Calculated properties

[r²SCAN] crystalline Hf3TaN4 on amorphous Al2O3 with 7 O/nm² between them (remark: a learned potential made the glass): vacuum work function of the electrode cleaved from the insulator = 4.959 eV
[r²SCAN] CuTi2S4 (space group R-3m): average QTAIM atomic volume of Cu = 12.8 Å^3, average QTAIM atomic volume of Ti = 9.2 Å^3, average QTAIM atomic volume of S = 23.0 Å^3
[r²SCAN] B-Nb2O5 (space group C2/c), (111)-oriented surface, O termination above O and O: perpendicular relaxation of the outermost oxygen atoms away from the slab's central plane = 0.03 Å
[a learned potential, Reuss's bound at 300 K, on a structure that the potential relaxed and DFT didn't] spinel Mg2GeO4: MLIP-predicted bulk modulus (Reuss average) at 300 K = 175.6 GPa; vs measured: bulk modulus 179 GPa (spinel, single crystal, 298 K, adiabatic)
[HSE06+SOC] InGaAs (In content 75%)–InGaAs (In content 25%) heterointerface, coherently strained to (001)-oriented In0.5Al0.5As: conduction-band edge of In0.25Ga0.75As above that of In0.75Ga0.25As = 0.189 eV, valence-band edge of In0.75Ga0.25As above that of In0.25Ga0.75As = -0.00743 eV, calculated bandgap of In0.75Ga0.25As = 0.450 eV, calculated bandgap of In0.25Ga0.75As = 0.632 eV
[r2SCAN+rVV10] HgGa2Po4 (space group I-4): electron mass m* in the basal (ab) plane = 0.020 m0, electron effective mass m_e* along the c direction = 0.084 m0
[r2SCAN with HSE06 band edges] Hg2P2O7·2H2O (space group P-1), point defect Hg_i (remark: further charges may be stable): transition level ε(0/+2) measured from the VBM = 1.96 eV, transition level ε(0/+2) measured down from the CBM = 1.81 eV
[r²SCAN] Lu2OsAg (space group Fm-3m): shortest Lu–Ag distance = 2.95 Å, shortest Lu–Os distance = 2.95 Å
[r2SCAN+rVV10] KTlSe (space group Pmn21): cell volume per atom = 34.5 Å³ per atom
[r²SCAN] orthorhombic NiGe (space group Pnma), dilute Ba solute (remark: it replaces Ge): enthalpy of solution at saturation = 4.09 eV, relaxation volume ΔV_rel = 21.7 Å³ per solute atom
[r2SCAN+U] ZnFeGe2O6 (space group C2/c): Néel temperature = 20 K, mean-field transition temperature T_MF = 39 K, paramagnetic Curie–Weiss temperature = 24 K, magnon bandwidth = 8.9 meV, max. magnon speed = 0.87 km s⁻¹, smallest spin wave velocity = 0.59 km s⁻¹
[r²SCAN] LaAlO3 glass, point defect C_O, averaged over sites, E_F = E_VBM, chemical potentials from graphite and the O2 molecule (remark: the same calculation in HSE06 failed its lab check; a learned potential made the glass): ΔE_f (charge state +2) = 3.67 eV, ΔE_f (charge state +1) = 5.70 eV, ΔE_f (charge state 0) = 8.58 eV, ΔE_f (charge state -1) = 11.11 eV, ΔE_f (charge state -2) = 14.12 eV
[r²SCAN] BaLaTcN4 (space group P21/m): electron occupation of the 4d subshell per technetium atom = 4.6, barycentre of the filled part of the Tc 4d band referenced to the valence band edge E_v = -3.91 eV, electron occupation of the 2p subshell per nitrogen atom = 4.0, barycentre of the filled part of the N 2p band referenced to the valence band edge E_v = -1.82 eV
[r²SCAN] Y2NiAs2 (space group P63/mmc): cell volume per atom = 20.6 Å³ per atom
[r2SCAN+rVV10] Ca3La5Se8 (space group R-3m): shortest Ca–Se distance = 2.95 Å, shortest La–Se distance = 3.01 Å
[r2SCAN+rVV10] C8H2O4Cl4 (space group P21/c): 44 component of the elastic stiffness tensor in Voigt notation = 23.5 GPa, 55 component of the elastic stiffness tensor in Voigt notation = 9.3 GPa, 66 component of the elastic stiffness tensor in Voigt notation = 12.1 GPa, 15 component of the elastic stiffness tensor in Voigt notation = 2.7 GPa, 25 component of the elastic stiffness tensor in Voigt notation = -5.1 GPa, 35 component of the elastic stiffness tensor in Voigt notation = 3.0 GPa
[r²SCAN] Ta2Nb3Mo3 (space group Immm): electron occupation of the 5d subshell per tantalum atom = 4.0, band center ε_5d − E_F of occupied Ta states = -1.88 eV, electron occupation of the 4d subshell per niobium atom = 4.2, band center ε_4d − E_F of occupied Nb states = -2.02 eV, electron occupation of the 4d subshell per molybdenum atom = 5.3, band center ε_4d − E_F of occupied Mo states = -1.94 eV
[r²SCAN] Cu2HgSiSe2Te2 (space group C2), point defect Br_Te, site fraction 1/8: lattice parameter a = 12.53 Å, lattice parameter b = 6.051 Å, c = 6.066 Å, mean dopant-site bond length (CN = 4) = 3.015 Å, volumetric strain based on volume per atom = 1.461 %
[r²SCAN] Ruddlesden–Popper Sr3Ti2O7 (space group I4/mmm), O 1s level, reference: IrO2, in space group 136: binding energy relative to the valence band maximum = 527.68 eV, XPS binding energy shift = -2.32 eV, core-level binding energy shift due to initial-state effects = -3.55 eV, relaxation contribution to the binding energy shift = 1.24 eV
[MS2] β-CuCNS (space group R3m): ΔE_f = 0.27 eV atom⁻¹
[r²SCAN] tetragonal ZrO2, interstitial copper (Cu_i) diffusion, 1+ charge state (remark: r2SCAN's barrier changed by -1.79 eV from the smaller supercell to the larger, so it may not be converged in the cell's size; With this defect the whole of the smaller supercell can distort from the tetragonal structure, and fall in r2SCAN by 0.7 eV; The lowest form's or the saddle's largest moves, in the smaller cell and then in HSE06, add up to over 0.8 Å, so HSE06's value is less sure): energy barrier for three-dimensional migration = 1.71 eV
[r²SCAN] Ta3N5 (space group C2/m), no spin: ΔE_f = -1.19 eV atom⁻¹; vs measured: Ta3N5 (Cmcm): formation enthalpy -849.8 kJ/mol (powder, high-temperature oxide melt drop solution calorimetry)
[r²SCAN] Pd3Sn2 (space group Ibam): net spin moment = 0.00 μB per atom
[r2SCAN+rVV10+SOC] Sc3AsTe2 (space group C2/c), point defect Te_Sc^0 (site 2 of 2), 36-atom supercell, elemental reference states (remark: doubtful: it includes the strain energy of another functional's geometry): ΔE_f = 2.96 eV